Computed values

r²SCAN run on V3PdAu [I4mm] finished: calculated band gap = 0.0 eV
LC-ωPBE run on Rb2VF4 [I4/mmm], +1% biaxial strain in the (001) plane, other dimensions held finished: calculated band gap = 8.9 eV
PBE+D3 run on wakefieldite-(Nd) (neodymium vanadate) (remark: 4f levels left out) finished: calculated band gap = 3.0 eV [expt.: optical gap = 3.72 eV (zircon, single crystal, 298 K, direct, from Urbach-edge fit, optical absorption)]
vdW-DF-cx run on rutile NiF2 [P42/mnm] finished: calculated band gap = 1.2 eV [expt.: band gap = 9.0 eV]
MS-PBEl run on Ti₃RuCoCu [I4/mmm, no. 139], I4/mmm site ordering, fraction of unlike pairs = 100% finished: calculated band gap = 0.0 eV
HSE run on Dy₂OSeF₂ [P6₃/m, no. 176] (remark: 4f levels left out) finished: calculated band gap = 3.9 eV
r²SCAN run on ZrCo2P2 [I4/mmm] finished: calculated band gap = 0.0 eV
HSE run on BaCuAs [I4₁md, no. 109] finished: calculated band gap = 0.7 eV
WC run on Cs2GeClBr3 [Immm], -3% biaxial strain in the (001) plane finished: calculated band gap = 1.1 eV
M06-SX run on Cd3Zn3S2Se4 [P3m1], -1.6% uniaxial strain along [1-100] finished: calculated band gap = 1.8 eV
r²SCAN+rVV10 run on C7H8Cl2O4 [C2] finished: calculated band gap = 4.0 eV
r²SCAN+rVV10 run on Hf2VIn [P4/mmm], +1% biaxial strain in the (001) plane, other dimensions held finished: calculated band gap = 0.0 eV
HSE run on CAsOF₇ [Cm, no. 8] finished: calculated band gap = 7.4 eV
HSEsol run on sulvanite-type copper niobium selenide finished: calculated band gap = 2.2 eV [expt.: band gap = 2.13 eV (optical)]
HSE run on Fe₄CoPt₂Ni(110) surface [P4mm, no. 99], 5.7 Å thick layer finished: calculated band gap = 0.0 eV
r²SCAN run on Mg5Rh6Bi [Cmmm] finished: calculated band gap = 0.0 eV